Simulation summary

Task: estimate the DFT-r2SCAN result for paired Al-on-Mn and Mn-on-Al antisites in MAB phase manganese aluminum boride (charge: 0).
Answer: defect formation energy E_form of a closely spaced antisite pair 1.81 eV

Task: estimate the DFT-r2SCAN result for cubic Cr4MnCuSe8 (space group F-43m, cubic) (evaluated at temperature T = 600 K).
Answer: cutoff frequency for 50% of the phonon heat transport in 100 nm grains 53 cm-1 and cutoff frequency for 90% of the phonon heat transport in 100 nm grains 113 cm-1

Task: estimate the DFT-HSE06 result for orthorhombic SnAg2RaSe4 (space group I222, orthorhombic).
Answer: calculated band gap 1.0 eV

Q: What does DFT-r2SCAN give for tetragonal Zn4CuPt3 (space group I4/mmm, tetragonal)?
A: The density of states at the Fermi level with spin-orbit coupling is 0.24 per eV per atom and the cohesive energy including spin-orbit coupling is 3.64 eV atom⁻¹.

Task: estimate the DFT-r2SCAN result for tetragonal AgRu2Sc3 (space group P4/mmm, tetragonal).
Answer: stiffness coefficient c11 225 GPa, stiffness coefficient c12 66.4 GPa, stiffness coefficient c13 88.2 GPa, stiffness coefficient c33 134 GPa, stiffness coefficient c44 47.7 GPa and stiffness coefficient c66 47.5 GPa

Q: What does r²SCAN with HSE06 band edges give for the Li_Zn defect in rhombohedral AlGaZn3Se6 (space group R3, rhombohedral) (remark: further charges may be stable)?
A: The PL band width W(300 K) for electron capture by the 0 state is 0.37 eV.

Task: estimate the HSE06+D3(BJ) result for monoclinic WTaS3Te (space group Cm, monoclinic) (remark: doubtful: it includes the strain energy of another functional's geometry).
Answer: formation energy per atom -0.9 eV atom⁻¹

Q: What does DFT-PBEsol give for MgPbSSe (space group R3m) (+1.2% uniaxial strain along [0001]) (remark: doubtful)?
A: The low-frequency dielectric constant is 40.

Task: estimate the PET-OMAD-S (machine-learned potential) result for monoclinic ZnTeO4 (space group P2/c, monoclinic).
Answer: G_Hill 57.00 GPa, E_Hill 149.8 GPa, polycrystalline Poisson's ratio ν (Hill average) 0.314, polycrystalline P-wave velocity 5.839 km/s, transverse wave speed cT in a polycrystalline solid 3.039 km/s and elastic-constant Debye temperature TD 448.3 K

Task: estimate the DFT-r2SCAN result for orthorhombic MnBaO2Se (space group Cmcm, orthorhombic) (evaluated at temperature T = 600 K).
Answer: median velocity of phonons carrying heat along the best-conducting direction 5.0 km/s and τ_median of heat carriers along the axis of largest κ 1.3 ps

Q: What does DFT-r2SCAN give for La4FeRu3As4O4 (space group P-42m)?
A: The 5d-projected electron count per La site in the occupied bands is 1.4, the occupied La 5d band centre relative to EF is -4.33 eV, the 4f-projected electron count per La site in the occupied bands is 0.2, the occupied La 4f band centre relative to EF is -3.49 eV, the 3d-projected electron count per Fe site in the occupied bands is 6.8 and the occupied Fe 3d band centre relative to EF is -2.59 eV.

Task: estimate the r²SCAN+rVV10 result for rhombohedral MnTe2 (manganese ditelluride) (space group R-3m, rhombohedral).
Answer: volume per atom 29 Å^3/atom
In experiments on MnTe2 (Pa-3), the volume is 27.89 Å³/atom (diffraction).